Computed values

crystal, space group, system, method, remark, result, experiment
ordered In0.6Ga0.4As0.8Sb0.2, R3m, (0001)-plane biaxial strain: +1%, r²SCAN+D3(BJ)-ATM, -, volume 27.5 A^3/atom, -
ZnGeAsP, I212121, holes, HSE06 + spin-orbit coupling, -, (S²σ/τ)_max at room temperature 9.9 ×10¹⁰ W/(m K² s); (S²σ/τ)_max at T = 600 K 34 ×10¹⁰ W/(m K² s); (S²σ/τ)_max at T = 900 K 67 ×10¹⁰ W/(m K² s), -
HfTi2PdNi3P4, Pm, at 6 GPa, rev-vdW-DF2, -, N(E) within ~0.4 eV of EF 0.365 states/eV per atom, -
ordered RuGe0.5Si0.5, P21, -, LAK, doubtful: the gap is so narrow that the bands may be inverted, mh* (harmonic average over directions) 1.310 mₑ, -
ordered Ga0.75Al0.25Sb0.75As0.25, Cm, -, r²SCAN-L, -, mh* (harmonic average over directions) 0.106 mₑ, -
MnFeB2, Pmn21, -, r2SCAN, -, bulk modulus K 226 GPa, -
Hf2Au/O-terminated diamond(111), -, -, r2SCAN, -, interfacial energy -7.22 J/m2, -
Sr2YCu2MnO7, Ima2, -, r²SCAN+U shifted to the HSE06 gap, -, computed absorption threshold measured from the band-gap energy 0.09 eV; absorption threshold for vertical transitions at α = 10 μm⁻¹ 2.72 eV; α_direct at λ = 589 nm 0.00 per μm; ideal PCE at 0.5 μm absorber thickness (direct transitions only) 16.6 %, -
Si2(CN2)N2, Aea2, "P_N, 8b position, fractional coordinates 0.03, 0.09, 0.06, equilibrated with the material's decomposition products", r²SCAN with HSE06 band edges, further charges may be stable, midgap formation energy 3.72 eV, -
anticotunnite lithium oxide, -, -, r2SCAN, -, volume 7.6 A^3/atom, Li2O (Fm-3m): volume 8.23 Å³/atom (diffraction)
Eu2BN2Cl, R-3m, -, r2SCAN, -, mean Bader charge on europium atoms 1.54 e; mean Bader charge on boron atoms 2.12 e; mean Bader charge on nitrogen atoms -2.17 e; mean Bader charge on chlorine atoms -0.86 e, -
NH4CH2O2N, Ibam, -, HSE06, -, computed minimum direct band gap 7.02 eV; computed Eg (with SOC) 6.94 eV, -
NaFe2Cl8, C2/m, -, r²SCAN+U+rVV10, -, ΔE_hull 111 meV/atom; theoretical density 2.22 g/cm³, -
Au2SiTe4, I-42m, "(101) facet, thickness t = 5.2 Å", r²SCAN+SOC, -, workfunction 5.33 eV, -
Ga2Al4O9, P-3c1, -, r2SCAN, -, hole self-trapping energy 0.82 eV; hole polaron level above the VBM 2.33 eV, -
Ir2FeGa, Fm-3m, -, r2SCAN, -, interband part of Im ε(ω) at a photon energy of 0.5 eV 8.1; interband part of Im ε(ω) at a photon energy of 0.75 eV 13; interband part of Im ε(ω) at a photon energy of 1 eV 17; interband part of Im ε(ω) at a photon energy of 1.25 eV 17; interband part of Im ε(ω) at a photon energy of 1.5 eV 17; interband part of Im ε(ω) at a photon energy of 2 eV 24, -